First-principles data

[r2SCAN+U] Rb4CaNp3O12 (space group Im-3m): mean atomic volume = 16.0 A^3/atom
[DFT-HSE06] CoIr2Te4 (space group Fd-3m): mean atomic volume = 24.9 A^3/atom
[DFT-r2SCAN] Hf2TaSi2 (space group P4/mbm): mean atomic volume = 17.1 A^3/atom
[r2SCAN+U+rVV10] C3H4FeO5 (space group Pc): mean atomic volume = 9.9 A^3/atom; vs measured: volume 10.41 Å³/atom (296 K, diffraction)